Calculated properties

ordered Sc3GeTe1.5Se0.5 [C2/m] / r²SCAN / average QTAIM atomic volume of Sc 12.0 Å^3 / average QTAIM atomic volume of Ge 32.1 Å^3 / average QTAIM atomic volume of Te 37.2 Å^3 / average QTAIM atomic volume of Se 30.6 Å^3
Pb3Zr2TiO9 [Cm], holes / HSE06 + SOC / peak thermoelectric power factor per relaxation time at 300 K 7.6 ×10¹⁰ W/(m K² s) / peak thermoelectric power factor per relaxation time at 600 K 20 ×10¹⁰ W/(m K² s) / peak thermoelectric power factor per relaxation time at 900 K 40 ×10¹⁰ W/(m K² s)
KSn(C2O4)F [P2_1/c] / r²SCAN+rVV10 / first moment of the normalized potassium partial phonon density of states 127 1/cm / first moment of the normalized tin partial phonon density of states 119 1/cm / first moment of the normalized carbon partial phonon density of states 954 1/cm / first moment of the normalized oxygen partial phonon density of states 491 1/cm / first moment of the normalized fluorine partial phonon density of states 252 1/cm
TaV4Sb4 [I4/m] / r²SCAN / g(EF) 0.41 per eV per atom
InGaCrAlO6 [R3], up-up-down spin configuration / GGA-PBEsol / max. atomic spin moment ms 2.323 μ_B / total energy with respect to the solution started from parallel spins -2.746 meV per Cr atom
KLaS2 [R-3m] / r²SCAN+rVV10 / DOS effective mass md* of the conduction band 1.6 m_e / CB effective density of states at 300 K 5.2e+19 per cm³ / splitting between the lowest and second-lowest conduction bands 1.15 eV / hole effective mass mp* 1.8 m_e / hole density-of-states effective mass 3.1 m_e / valence-band effective DOS at 300 K 1.4e+20 per cm³
Sr2Ag2O3 [P-1] / r²SCAN / crystal density 5.62 g cm⁻³ / energy relative to the most stable decomposition products 184 meV per atom / cohesive energy of the solid 4.18 eV per atom
C15 YCo2(100) surface, terminated by half a plane of Co, with Y beneath / r²SCAN / direction-averaged surface stress (tensile positive) 3.2 N/m
Sr2MgPt4Al3 [P-4m2] / r²SCAN / Pt–Al nearest-neighbor distance 2.52 Å / Mg–Pt nearest-neighbor distance 2.63 Å / Sr–Pt nearest-neighbor distance 3.33 Å
CsRbAuSb [P2_1/m] / r²SCAN+rVV10 / vibrational free energy at 50 K 10 meV per atom / vibrational free energy at 100 K -2 meV per atom / vibrational free energy at 200 K -42 meV per atom / vibrational free energy at 298 K -95 meV per atom / vibrational free energy at 600 K -300 meV per atom / vibrational free energy at 1000 K -632 meV per atom
Sr4RhSb [C2/c], 121Sb Mössbauer spectrum / r²SCAN / isomer shift (IS) at the Sb site relative to InSb 1.04 mm/s
monoclinic libethenite (Cu2(PO4)(OH)) / r²SCAN / enthalpy of formation -1.47 eV per atom [experimental value: Cu2(PO4)(OH) (Pnnm): formation enthalpy = -1384 kJ/mol (powder, 298.15 K, acid-solution calorimetry in 5 N HCl)]